Within DFT-PBEsol, AgPdSn2 (P-3m1) (on the lattice of AgCuSn2) is found to have a room-temperature resistivity of 12.5 μΩ cm. Al2GaN3 (I4/mmm) (on the lattice of Sc2GaN3) was studied in DFT (LDA) (remark: doubtful), where its effective mass of electrons equals 0.36 m_0. Rb2Se3 (Cmc21) was studied in DFT (r2SCAN), where its magnetization M equals 0.00 μB/atom. NiTiSi (F-43m) was studied in PET-OMat-S (machine-learned potential), where its frequency of the lowest Γ-point optical mode (negative values denote imaginary frequencies) equals 292.8 cm⁻¹. Ba3ZnCd2 (P-3m1) was studied in DFT (LDA), where its longitudinal sound velocity vl (polycrystalline) equals 2.907 km s⁻¹, its isotropic aggregate VS equals 1.660 km s⁻¹ and its Debye temperature from elastic constants equals 171.6 K. ordered W0.5Mo0.5 (P4/nmm) was studied in AM05, where its N(E) within ~0.2 eV of EF equals 0.511 states/eV per atom and its average Fermi velocity equals 5.341 10⁵ m/s. InCa3 (Pm-3m) was studied in DFT-PBEsol, where its theoretical density equals 3.07 g/cm³ and its DOS at the Fermi level equals 1.82 per eV per atom. Al3PSb2 (I-4m2) ([001], [100] shear strain component = +2.25%) was studied in revPBE+D3(BJ), where its effective mass of electrons equals 0.18 m_0. LuFeNiH6 (F-43m) was studied in DFT (r2SCAN), where its maximum local magnetic moment equals 0.95 μ_B, its saturation magnetisation μ_0M_s equals 0.00 T and its E(lowest non-FM order) − E(FM) equals -43 meV per magnetic atom. elpasolite CuKCs2F6 was studied in DFT (r2SCAN), where its theoretical density equals 4.47 g/cm³, its E_hull (compound itself excluded from the hull) equals -43 meV per atom and its E_coh equals 3.74 eV/atom. BN (P-6m2) (+3% (0001) biaxial strain, out-of-plane dimension fixed) was studied in PBE0@PBE, where its calculated band-gap energy equals 6.19 eV. When unstrained BN (P-6m2) is measured, the optical gap is 6.04 eV (deep-UV cryogenic micro-photoluminescence of the exciton). NbOCl3 (Imm2) was studied in r²SCAN+D4, where its magnetization M equals 0.00 μB/atom. Within DFT (r2SCAN), Nb9Ca3Ba5O27 (Cmm2) is found to have a theoretical density of 5.79 g/cm³, an E_hull (compound itself excluded from the hull) of 44 meV per atom, an E_coh of 6.52 eV/atom and a DOS at the Fermi level of 0.24 per eV per atom. LiScS2 (R-3m) (at 2 GPa) was studied in MS2, where its effective mass of electrons equals 0.52 m_0. TiLi2O3 (Imm2) was studied in hybrid DFT (HSE06), where its εs equals 43.1. In the lab, TiLi2O3 (C2/c) shows a static permittivity of 24.01 (ceramic, microwave frequency, sintered with LiF aid). RhSmSi3 (I4mm) was studied in DFT (r2SCAN), where its formation energy equals -0.83 eV/atom.